Calculated properties

YPSe3 (space group P-1) / r2SCAN+rVV10 / volume 24.6 Å³ per atom
Sn2HgZn2Te5 (space group R3m) / r2SCAN / volume 35.8 Å³ per atom
PaHTeI (space group R3m) / r2SCAN+rVV10 / volume 26.8 Å³ per atom
Rb<sub>2</sub>KCrBr<sub>6</sub> (space group P2<sub>1</sub>/c) / r2SCAN+U+rVV10 / volume 33.2 Å³ per atom
RbVBr<sub>3</sub> (space group P6<sub>3</sub>/mmc), uniaxially strained by -1.5% along [1-100] / r2SCAN / volume 30.8 Å³ per atom; vs measured: unstrained RbVBr3 (P63/mmc): volume = 29.85 Å³/atom (diffraction)
Mg<sub>3</sub>Pd<sub>7</sub>P<sub>4</sub> (space group C2/m) / r2SCAN / volume 15.6 Å³ per atom
HfTaNb<sub>4</sub>B<sub>8</sub> (space group C2/m), +0.75% biaxial strain parallel to (001) / PET-MAD-S 1.6 (machine-learned potential) / volume 10.8 Å³ per atom
MgZn<sub>2</sub>F<sub>6</sub> (space group P-31m), at 12 GPa / SevenNet-l3i5+D3(BJ) (machine-learned potential) / volume 10.3 Å³ per atom
anatase-type zirconia (space group I4<sub>1</sub>/amd) / r2SCAN / volume 14.4 Å³ per atom; vs measured: ZrO2 (P21/c): volume = 11.74 Å³/atom (diffraction)
CuAu-ordered CuInS2 (space group P-4m2) / r2SCAN / volume 21.2 Å³ per atom; vs measured: CuInS2 (I-42d): volume = 21.20 Å³/atom (diffraction)
Rb<sub>2</sub>InTiI<sub>6</sub> (space group P-1) / r2SCAN+U+rVV10 / volume 42.3 Å³ per atom
KAg<sub>2</sub>SbSe<sub>4</sub> (space group I-42m) / PBEsol / volume 28.1 Å³ per atom
rock-salt YBi (space group Fm-3m) / r2SCAN+rVV10 / volume 31.1 Å³ per atom
SrMg<sub>5</sub>In<sub>7</sub> (space group Imm2) / r2SCAN / volume 24.9 Å³ per atom
TaMoPt<sub>2</sub> (space group Pmm2) / r2SCAN / volume 15.6 Å³ per atom
gamma-MnS (space group P63mc) / r2SCAN (remark: not the ground state) / volume 22.5 Å³ per atom; vs measured: MnS (F-43m): volume = 21.95 Å³/atom (diffraction)